DFT results

Crystal & Symmetry & System & Functional & Remark & Result & expt. \\
\hline
MoNi$_{14}$Pt & Amm2 & - & DFT (r2SCAN) & - & states at Fermi level with spin-orbit coupling 1.06 per eV per atom & - \\
Ni$_{3}$Hf$_{7}$S$_{14}$ & P-3 & - & DFT-PBEsol & the magnetic order is undecided & net moment 0.01 μB per atom & - \\
Ba(O2)2 & R-3m & - & r2SCAN+rVV10 & - & energy above competing phases 21 meV/atom; states at Fermi level 0.20 per eV per atom & - \\
Zr$_{5}$Ru & P4/mmm & - & hybrid DFT (HSE06) & - & density of states within about 0.2 eV of the Fermi level 0.776 states/eV per atom & - \\
Ti$_{2}$AlC MAX phase & - & Ir as a dilute alloying solute & DFT (r2SCAN) & it replaces Al & heat of solution at saturation 1.76 eV; change of volume -5.0 Å³ per solute atom & - \\
LaTaN$_{2}$O & Fmmm & -1.5% biaxial strain in the (001) plane & PBE0 & - & theoretical band gap 2.36 eV & unstrained LaTaN2O (alloy, C2/m): band gap = 1.9 eV (optical measurement) \\
Cs$_{3}$CdGe$_{2}$Br$_{9}$ & P-3m1 & - & r2SCAN+rVV10 shifted to the HSE06 gap & - & refractive index at long wavelengths 2.26; electronic permittivity 5.11; refractive index at 589 nm 2.70; birefringence at long wavelengths 0.009; birefringence at 589 nm 0.307; onset of direct absorption at 1 per μm 2.12 eV & - \\
NbIrSi$_{2}$ & Pmc2$_{1}$ & - & PET-OMat-S (machine-learned potential) & - & lowest optical phonon at the zone centre (negative if imaginary) 75.88 cm⁻¹ & - \\
Ag$_{2}$Ta$_{2}$(P$_{2}$O$_{7}$)$_{3}$ & P6$_{3}$/m & - & DFT (r2SCAN) & - & volume 14.7 Å³ per atom & - \\
zinc-blende ZnS & F-43m & C$_{S}$ & DD-RSH-CAM & further charges may be stable & transition level above valence band (0/-1) 1.61 eV; transition level below conduction band (0/-1) 2.47 eV; transition level above valence band (-1/-2) 2.64 eV; transition level below conduction band (-1/-2) 1.44 eV & - \\
ScIn2N3 & P3m1 & -1% biaxial strain in the (0001) plane & DFT (r2SCAN) & - & volume 15.1 Å³ per atom & - \\
TaNiSi & R-3m & - & rev-vdW-DF2 & - & density of states within about 0.4 eV of the Fermi level 0.544 states/eV per atom & - \\